First-principles data

According to r2SCAN + spin-orbit coupling, electrons in Ag2O3 [Fdd2] (remark: The undoped crystal's own electrons and holes change the coefficient by 10 μV/K or more up to 10¹⁸ per cm³ at 600 K and up to 10¹⁹ at 900 K, and the second set's often at heavier doping and lower temperature too. Those values hang on the gap, and on giving electrons and holes the same relaxation time. r2SCAN usually makes a gap too narrow. HSE06 gives these bands a gap of 1.71 eV) has a thermoelectric power (TEP) at 600 K with doping of 1e+18 per cubic centimetre of -581 μV/K, a thermoelectric power (TEP) at 600 K with doping of 1e+19 per cubic centimetre of -479 μV/K, a thermoelectric power (TEP) at 600 K with doping of 1e+20 per cubic centimetre of -286 μV/K and a thermoelectric power (TEP) at 600 K with doping of 1e+21 per cubic centimetre of -110 μV/K.

At the DFT-r2SCAN level, AuGeP [C2] (at 300 kelvin) shows a lattice heat conductivity of 26 W/(m·K), an isotopically pure lattice thermal conductivity of 26 W/(m·K), a polycrystalline lattice thermal conductivity (100 nm grain size) of 9.2 W/(m·K), a lattice thermal diffusivity of 14 mm²/s, an isochoric volumetric heat capacity of 1.87 MJ/(m³ K) and a heat-capacity-weighted mean anharmonic linewidth relative to frequency (%) of 0.48.

According to r2SCAN+rVV10, RbGdCdSe3 [Cmcm] has a formation enthalpy of -1.56 eV/atom.

At the DFT-PBEsol level, Mg2CdTe3 [Cmc21] shows a calculated minimum direct band gap of 1.827 eV.

According to r2SCAN+D3(BJ), BS [Fmm2] has a density of 2.583 g/cc, a mean nearest-neighbor separation of 1.831 Å, a lattice parameter a of 3.030 Å, a length of lattice vector b of 13.88 Å, a unit cell dimension c of 5.241 Å and a S-site bond length averaged over the 3 nearest neighbours of 1.941 Å.

According to DFT-PBEsol, EuMg2 [P6/mmm] has a formation enthalpy of -0.09 eV/atom.

According to DFT-r2SCAN, V2AsN [P63/mmc] has a n(V 3d) per atom summed over filled states of 3.8, a DOS-weighted average of E − EF over occupied V 3d states of -2.63 eV, a n(As 4s) per atom summed over filled states of 1.6, a DOS-weighted average of E − EF over occupied As 4s states of -11.97 eV, a n(As 4p) per atom summed over filled states of 3.6 and a DOS-weighted average of E − EF over occupied As 4p states of -4.05 eV.

According to DFT-r2SCAN, Sr3LaAu4 [Im-3m] has a perceptual lightness L* of 81, a CIE a* of 1, a CIELAB b* of 59 and a chroma in the CIE L*a*b* colour space of 59.

At the DFT-r2SCAN level, ZrSnS3 [Pnma] shows a calculated band-gap energy of 1.26 eV. Experiment gives ZrSnS3 (Pnma) a band gap of 1.21 eV (powder, optical measurement).

At the PET-MAD-S 1.6 (machine-learned potential) level, NaLaSe2 [R-3m] shows a formation enthalpy of -2.05 eV/atom.

At the DFT-HSE06 level, CdC6O4Cl2·3H2O(011) [C2/c] (terminated by O (out of OH), with H (out of OH) and Cl beneath, from the bulk band edges) shows an E_vac − E_CBM of 4.91 eV.

According to DFT-HSE06, YB2C2(101) [I4/mcm] (film 8.5 angstroms in thickness) has a work function of 3.05 eV.

At the DFT-r2SCAN level, ThPt2 [I4/mmm] shows a n(Th 6d) per atom summed over filled states of 2.6, a DOS-weighted average of E − EF over occupied Th 6d states of -3.20 eV, a n(Th 5f) per atom summed over filled states of 0.6, a DOS-weighted average of E − EF over occupied Th 5f states of -2.45 eV, a n(Pt 5d) per atom summed over filled states of 8.9 and a DOS-weighted average of E − EF over occupied Pt 5d states of -3.49 eV.

According to r2SCAN+rVV10, CaSnSe3 [R-3] has a stiffness coefficient c11 of 86.0 GPa, a stiffness coefficient c12 of 47.0 GPa, a stiffness coefficient c13 of 36.7 GPa, a stiffness coefficient c33 of 71.4 GPa, a stiffness coefficient c44 of 21.0 GPa and a stiffness coefficient c14 of -1.3 GPa.

According to r2SCAN+rVV10 with HSE06 band edges, an I substitutional on Se (I(Se)) in BiSe2 [C2/m] (4i position, fractional coordinates 0.35, 0, 0.39) has an E(+1/0) - E_VBM of 1.03 eV and an E_CBM - E(+1/0) of 0.00 eV.

According to r2SCAN with HSE06 band edges, F vacancy in Mg2(BO3)F [Pnma] (remark: further charges may be stable) has an E(+1/0) - E_VBM of 4.22 eV, an E_CBM - E(+1/0) of 2.32 eV, an E(0/−1) - E_VBM of 5.20 eV and an E_CBM - E(0/−1) of 1.34 eV.